- W₃Si₄ (I4/mmm, no. 139): r²SCAN lowest q = 0 optical phonon frequency ν_opt (minus sign if imaginary) 130.9 cm⁻¹
- AgCuIn2S4 (I-42m), Cu on In's site: DD-RSH-CAM (remark: further charges may be stable) charge-state transition level (0/-) referenced to the VBM 0.94 eV, charge-state transition level (0/-) under the CBM 0.57 eV
- ordered ZnGeP₁.₅Sb₀.₅ (C2, no. 5), ε_[010] = -3.6%, uniaxial: r²SCAN calculated lowest direct bandgap 0.941 eV
- NiLaGe₃ (I4mm, no. 107): r²SCAN g(EF) 0.22 per eV per atom
- PdSc₆As₂Se₃ (C2/m, no. 12): r²SCAN Sc 3d orbital occupancy per atom 1.9, centroid of the occupied Sc 3d PDOS (EF = 0) -2.88 eV, Pd 4d orbital occupancy per atom 9.3, centroid of the occupied Pd 4d PDOS (EF = 0) -3.65 eV, As 4s orbital occupancy per atom 1.6, centroid of the occupied As 4s PDOS (EF = 0) -11.52 eV
- ordered Hg₀.₇₅Zn₀.₂₅Se₀.₂₅Te₀.₇₅ (Pmm2, no. 25), under biaxial strain of +1.6% in the (001) plane: rev-vdW-DF2 calculated bandgap 0.0 eV
- Cd₃SSe₂ (Imm2, no. 44): r²SCAN+SOC volume 28 A^3/atom
- mullite-type Mn₂YO₅: r²SCAN+U second-order elastic constant C44 99.8 GPa, second-order elastic constant C55 85.6 GPa, second-order elastic constant C66 81.2 GPa
- tungstia (WO₃) (P4̄2₁m, no. 113): r²SCAN (remark: has imaginary modes) phonon ω_min (imaginary modes negative) -59 cm⁻¹, ω_max 1089 cm⁻¹, highest longitudinal-optic mode frequency at the Brillouin zone centre 1060 cm⁻¹
- NaNdO2 (I41/amd), at 300 K: r²SCAN median mean free path of heat-carrying phonons 40 nm, κ-weighted median phonon speed 2.8 km/s, thermal-conductivity-weighted median phonon lifetime 12 ps
- MoSrF₅ (C2/c, no. 15): r²SCAN+U volume 18 A^3/atom
- AlY₂Se (Cmcm, no. 63): r²SCAN modulus of rigidity 45.7 GPa, E-modulus 114 GPa, negative ratio of transverse to axial strain 0.24, crystallographic density Dx 4.78 g/cc, bulk modulus (K) 73.2 GPa, elastic anisotropy index Aᵁ 0.96
- BiScGeO5 (C2/c): r²SCAN energy separation between the two highest valence bands 0.32 eV
- TaMnSe₄ (C2/m, no. 12): r²SCAN+rVV10 distance between the nearest manganese and selenium atoms 2.54 Å, distance between the nearest tantalum and selenium atoms 2.55 Å
- GeMn3NiO7 (P63): PBE+U largest local magnetic moment (spin contribution) 4.290 μB
- pyrite-type manganese ditelluride (Pa3̄, no. 205): r²SCAN+rVV10 (remark: without LO-TO splitting) top zone-centre optical mode 174 cm⁻¹ [expt.: highest zone-centre phonon = 183 cm⁻¹ (single crystal, polarised Raman scattering)]
- MoZnBa₂O₆ (Fm3̄m, no. 225), negative charge carriers (e⁻): HSE06+SOC thermopower at 300 K for a doping level of 1e+18 cm⁻³ -644 μV/K, thermopower at 300 K for a doping level of 1e+19 cm⁻³ -446 μV/K, thermopower at 300 K for a doping level of 1e+20 cm⁻³ -253 μV/K, thermopower at 300 K for a doping level of 1e+21 cm⁻³ -93 μV/K
- IrY₃B₇ (Cmcm, no. 63): r²SCAN average volume of yttrium atoms by Bader partitioning 13.7 Å^3, average volume of iridium atoms by Bader partitioning 16.3 Å^3, average volume of boron atoms by Bader partitioning 10.2 Å^3
- NaGaSeS (I212121): r²SCAN+rVV10 ΔE_hull 7 meV/atom, atomisation energy per atom 3.55 eV atom⁻¹, crystallographic density Dx 3.54 g/cc
- TiRhPdCu (Pmmm), on the lattice of ZrRhPdCu: r²SCAN average nearest-neighbor distance ⟨dNN⟩ 2.690 Å, average Ti-site bond length (12 nearest neighbors) 2.778 Å
- CaMn2AsN (Cmcm): r²SCAN net magnetization 0.0 Bohr magnetons per atom
- RbGeH (P2₁/m, no. 11): r²SCAN+rVV10 E_exfol 21.5 meV/Å², energy per atom required to isolate a layer from the bulk 79 meV/atom, monolayer ionization potential 1.91 eV, electron affinity EEA of the free-standing monolayer 1.41 eV
- CoFe₂ (Cmmm, no. 65): r²SCAN electric field gradient (EFG) Vzz at cobalt nuclei -1.49 ×10²¹ V/m², ηQ(Co) 0.03, Co NQCC (absolute value) 15.1 MHz, position of the highest-frequency peak in the cobalt NQR spectrum 3.24 MHz
- HgNa₄As₂ (R3̄m, no. 166): r²SCAN+rVV10 mean phonon frequency ⟨ω⟩ for Na atoms 144 cm⁻¹, mean phonon frequency ⟨ω⟩ for Hg atoms 69 cm⁻¹, mean phonon frequency ⟨ω⟩ for As atoms 130 cm⁻¹
- Pd₃Mg₂O₈ (C2/m, no. 12): r²SCAN ΔE_hull 32 meV/atom, atomisation energy per atom 4.21 eV atom⁻¹, crystallographic density Dx 5.60 g/cc
- NaPuMoO₈S (I4̄, no. 82): r²SCAN shifted to the HSE06 gap RI (long-wavelength limit) 1.90, high-frequency relative permittivity 3.61, refractive index at a wavelength of 589 nm 1.94, optical birefringence (λ → ∞) 0.046, birefringence (λ = 589 nm) 0.060, Abbe number (νd) 25
- Sc₅As₂ (C2/c, no. 15): r²SCAN molecular-field ordering temperature 121 K, Curie–Weiss temperature 120 K
- AlFe₂Si (P4/mmm, no. 123): GGA-PBEsol enthalpy of formation -0.6 eV atom⁻¹
- Cu₂BaO₂ (I4₁/amd, no. 141), Cuᵢ diffusion, ion charge: 1, path: the easiest: r²SCAN on a learned potential's paths migration barrier 0.11 eV
- RhZr₂Si (Pmc2₁, no. 26): r²SCAN resistivity–mean free path product along the worst axis 32.1 ×10⁻¹⁶ Ω m²
- CaAuF6 (P-1): r²SCAN molecular-field ordering temperature 105 K, Curie–Weiss temperature -105 K, magnon band width 54 meV, maximum spin-wave velocity 54 km/s
- TlKO (C2/m, no. 12): r²SCAN K 3p orbital occupancy per atom 5.9, occupied K 3p band center relative to the valence band maximum -13.71 eV, Tl 6s orbital occupancy per atom 1.5, occupied Tl 6s band center relative to the valence band maximum -4.52 eV, Tl 6p orbital occupancy per atom 1.0, occupied Tl 6p band center relative to the valence band maximum -1.79 eV